Simulation summary

| Compound | Symmetry | System | experiment | Functional | Remark | Result |
|---|---|---|---|---|---|---|
| L10 NiCu | - | - | - | DFT-PBE | - | volume per atom 11.3 Å^3/atom |
| Al3PAs2 | P3m1, No. 156 | (10-10) plane strained biaxially by -1% | - | GFN1-xTB (tight binding) | - | elastic strain energy 1.671 meV atom⁻¹; mean biaxial stress (tension positive) -1.259 GPa |
| P2S18 | C2, No. 5 | - | - | r²SCAN+D4 | - | total magnetic moment per atom 0.00 μB per atom |
| LiFeI4 | P-42c | - | - | a study of an altermagnet's splitting in HSE06 (with r²SCAN+rVV10's k-mesh correction) | - | mean altermagnetic spin-splitting energy calculated with the HSE06 hybrid functional 0.057 eV |
| Li3Pa7P6S10 | P1, No. 1 | - | - | r²SCAN+rVV10 | - | theoretical band-gap energy 0.84 eV |
| parascandolaite (KMgF3) | - | - | Poisson's ratio = 0.234 (perovskite, single crystal, 298 K, Hill average of single-crystal constants, ultrasonic pulse), longitudinal speed of sound = 6.683 km/s (perovskite, single crystal, 298 K, Hill average of single-crystal constants, ultrasonic pulse), transverse speed of sound = 3.87 km/s (perovskite structure, polycrystal), Debye temperature = 556.5 K (cubic perovskite, 293 K, from elastic constants, from room-temperature elastic constants, Hill average, ultrasonic pulse) | DFT-PBEsol | - | isotropic Poisson ratio (VRH) 0.236; polycrystalline longitudinal sound velocity 6.624 km s⁻¹; transverse sound velocity vt of the polycrystalline aggregate 3.895 km s⁻¹; Debye temperature from elastic constants 551.6 K |
| K2WF7 | C222_1, No. 20 | - | - | r²SCAN+U | - | volume per atom 19.0 Å^3/atom |
| KRhO2 | P63/mmc | - | - | DFT-r2SCAN | - | ΔHf -1.28 eV atom⁻¹ |
| ReZn | P-6m2, No. 187 | - | - | DFT-r2SCAN | - | crystal density 14.52 g/cm^3; decomposition energy (negative if stable) 70 meV atom⁻¹; atomisation energy per atom 4.49 eV atom⁻¹; D(EF) 0.53 per eV per atom |
| L1₁-ordered PtCu | - | ε_[0001] = +4.5%, uniaxial | unstrained PtCu (hongshiite, R-3m): density = 15.63 g/cm³; unstrained PtCu (L1_1 (rhombohedral, ordered), R-3m): a = 2.7, c = 12.9 Å | DFT-PBEsol | - | lattice parameter a 2.676 Å; cell length c 13.27 Å; crystal density 15.66 g/cm^3; ⟨dNN⟩ 2.676 Å; minimum distance from Cu to its nearest neighbors 2.676 Å; distance from Cu to its farthest first-shell neighbor 2.697 Å |
| BN | F-43m | - | - | TPSS | - | electron effective mass m* 0.37 m_e |
| SrMn2As2 | P-3m1, No. 164 | - | - | DFT-r2SCAN | - | crystal density 4.97 g/cm^3; decomposition energy (negative if stable) -136 meV atom⁻¹; atomisation energy per atom 3.73 eV atom⁻¹ |
| Rb2CuTaSe4 | Fddd, No. 70 | - | - | r²SCAN+rVV10 | - | crystal density 5.02 g/cm^3; decomposition energy (negative if stable) -11 meV atom⁻¹; atomisation energy per atom 4.23 eV atom⁻¹ |
| ilmenite-type MgGeO3 | - | at 8 gigapascals | - | DFT-PBEsol | - | electron effective mass m* 0.35 m_e |
| antiperovskite Sr3NSb | Pm-3m | +0.8% biaxial strain in the (111) plane | unstrained Sr3NSb (Pm-3m): band gap = 1.15 eV (powder, diffuse reflectance) | DFT-HSE06 | - | theoretical band-gap energy 0.94 eV |
| FeTaO4 | P2/c, No. 13 | - | - | r²SCAN+rVV10 | - | crystal density 7.70 g/cm^3; decomposition energy (negative if stable) -2 meV atom⁻¹; atomisation energy per atom 6.66 eV atom⁻¹ |
| Heusler ScPt2In | - | - | - | DFT (LDA) | - | theoretical band-gap energy 0.00 eV |
| BiSb3SeTe5 | Cm, No. 8 | 2D sheet, 2 monolayers | - | PBE+D3(BJ) | - | cleaving energy 0.46 J/m^2 |
| K2ReI6 | P2_1/c, No. 14 | - | - | DFT-r2SCAN | - | crystal density 4.66 g/cm^3; decomposition energy (negative if stable) -6 meV atom⁻¹; atomisation energy per atom 2.68 eV atom⁻¹ |
| (AsCl3)(BrCl) | P1, No. 1 | - | - | r²SCAN+D4 | - | total magnetic moment per atom 0.00 μB per atom |
| Th2Ni2SnBi | P-4m2, No. 115 | - | - | DFT-r2SCAN | - | ΔHf -0.65 eV atom⁻¹ |
| PbICl | P-62m, No. 189 | - | - | r²SCAN+rVV10 | - | ΔHf -1.08 eV atom⁻¹ |
| K2CrO3 | C2/c | - | - | r²SCAN+U | the magnetic order is undecided | maximum local magnetic moment 1.57 Bohr magnetons; spontaneous magnetization 0.25 T; energy by which FM order is favored over the best competing order 0.0 meV per magnetic atom |
| Zr2TiB6 | R-3m, No. 166 | - | - | DFT-PBE | - | ΔHf -1.00 eV atom⁻¹ |
| BGaP2 | P-4m2, No. 115 | - | - | PET-OMAD-S (machine-learned potential) | - | lowest zone-center optical phonon frequency (negative if imaginary) 157.6 cm-1; Tr(κL)/3 at 300 K 82.44 W/m-K; κL perpendicular to c at 300 K 93.31 W/m-K; c-axis κ_lat at 300 K 60.70 W/m-K; isotropic average of the lattice thermal conductivity tensor at 300 K in the absence of isotopic disorder 90.39 W/m-K |
| In2AlP2As | I-4m2, No. 119 | - | - | DFT-PBEsol | - | hole effective mass (harmonic mean over directions) 0.158 m_e; polycrystalline shear modulus in the Voigt-Reuss-Hill approximation 33.52 GPa; aggregate Young's modulus Y (VRH) 86.56 GPa; C11 122.8 GPa; C12 32.38 GPa |
| Nb2SiAs | P6_3/mmc, No. 194 | - | - | PET-OMAD-S (machine-learned potential) | - | lowest zone-center optical phonon frequency (negative if imaginary) 108.3 cm-1 |
| In4TeSe5 | Pm, No. 6 | - | - | r²SCAN+rVV10 | - | electron density-of-states effective mass 0.128 m_e; lightest principal electron mass 0.129 m_e; electron effective mass in the heaviest direction 0.143 m_e; energy of the next band above the CBM at the same k-point, relative to the CBM 0.57 eV; density of states effective mass of holes mdh 6.06 m_e; mh* along the lightest direction 1.002 m_e |
| rock-salt CaTe | Fm-3m | - | - | DFT-PBEsol | - | Tr(κL)/3 at 300 K 10.11 W/m-K; isotropic average of the lattice thermal conductivity tensor at 300 K in the absence of isotopic disorder 10.51 W/m-K |
| KFe4S5 | C2/m, No. 12 | - | - | DFT-r2SCAN | - | ΔHf -0.76 eV atom⁻¹ |
| chalcopyrite LiGaTe2 | - | - | - | DFT-PBEsol | - | C33 41.48 GPa; C44 18.40 GPa; isotropic Poisson ratio (VRH) 0.316; polycrystalline longitudinal sound velocity 3.133 km s⁻¹; transverse sound velocity vt of the polycrystalline aggregate 1.626 km s⁻¹; Debye temperature from elastic constants 175.6 K |
| Ca2BiCl | R-3m, No. 166 | gap: own, wavelength: 589, thickness: 500 | - | r²SCAN+rVV10 with independent particles and r²SCAN+rVV10's gap | - | ion-clamped dielectric constant within the independent-particle approximation (IPA) 7.38 |